r2SCAN with HSE06 band edges gives a silicon substitutional on gallium (Si_{Ga}) in BaNdGaO₄ (space group P2₁2₁2₁, #19) (in the growth that favours it most) an E_form at the VBM (q = +1) of -2.87 eV and an E_form at the VBM (q = -1) of 6.35 eV. DFT-r2SCAN predicts that Sc₁₁ZrO₁₆ (space group I4/mmm, #139) has a bulk elastic modulus of 197 GPa. DFT-HSE06 predicts that IrTe₆I₃ (space group R3̄c, #167) has a calculated band gap of 1.3 eV. DFT-HSE06 gives C₁₄H₂₀N₂O₃S (space group P1̄, #2) a calculated min. direct gap of 4.10 eV and a calculated band gap with SOC of 4.09 eV. DFT-PBEsol gives rubidium hexafluoridobromate(V) (RbBrF₆) (space group R3̄m, #166) (+3% biaxial strain in the (10-10) plane) a strain energy per atom of 2.175 meV per atom and a direction-averaged in-plane stress σip (positive for tension) of 0.631 GPa. DFT-HSE06 predicts that Li3Cl2At (space group Imm2) has a lowest zone-center optical phonon frequency (negative if imaginary) of 58.98 cm-1. r2SCAN+U predicts that CsV(SO₄)₂ (space group R3̄, #148) has an ab-plane hole mass of 3.8 m₀. r2SCAN+rVV10 gives Rb₂HgTiS₄ (space group Fddd, #70) a Bader volume averaged over Rb sites of 30.0 Å^3, a Bader volume averaged over Hg sites of 24.5 Å^3, a Bader volume averaged over Ti sites of 10.0 Å^3 and a Bader volume averaged over S sites of 34.5 Å^3. DFT-r2SCAN gives Al₅As₃S₃ (space group Pmm2, #25) (at 600 K) a heat-carrier mean free path (median) of 90 nm, a median speed of heat-carrying phonons of 2.9 km s⁻¹ and a median τph (heat carriers) of 29 ps. r2SCAN+rVV10 predicts that TaMo₂B₂ (space group P4/mbm, #127) has an enthalpy of formation of -0.5 eV per atom. DFT-HSE06 gives IrNiCu2 (space group C2/m) (-2% biaxial strain in the (100) plane) a volume per atom of 12 Å^3/atom. DFT-r2SCAN predicts that V3WSi2C6 (space group P3m1) (on the lattice of Nb3WSi2C6) has a mean nearest-neighbour distance of 1.991 Å and a mean distance between the vanadium site and the 4 closest atoms of 2.024 Å. DFT-r2SCAN gives Fe₂Co₂Al (space group R3̄m, #166) a magnetic moment at the Fe site of 2.84 Bohr magnetons, a magnetic moment at the Co site of 1.71 Bohr magnetons and a magnetic moment at the Al site of -0.10 Bohr magnetons. r2SCAN with HSE06 band edges predicts that an iron substitutional on gallium (Fe_{Ga}) in GaAlN₂ (space group Pmc2₁, #26) (in the growth that favours it most) has an E_form at the VBM (q = +2) of 0.36 eV, an E_form at the VBM (q = +1) of 0.59 eV, an E_form at the VBM (q = 0) of 1.39 eV, an E_form at the VBM (q = -1) of 4.88 eV and an E_form at the VBM (q = -2) of 10.20 eV. DFT-HSE06 predicts that CdZnSe₂ (space group I4̄2d, #122) has a calculated band gap of 1.9 eV. As measured, CdZnSe2 (alloy, F-43m) has a band gap of 2.1 eV (experimental value quoted from Adachi's 2009 compilation). DFT-r2SCAN gives Heusler GdAu₂In an In 5s orbital occupancy per atom of 1.3, an EF-referenced center of mass of the occupied In 5s partial DOS of -5.77 eV, an In 5p orbital occupancy per atom of 2.4 and an EF-referenced center of mass of the occupied In 5p partial DOS of -3.00 eV.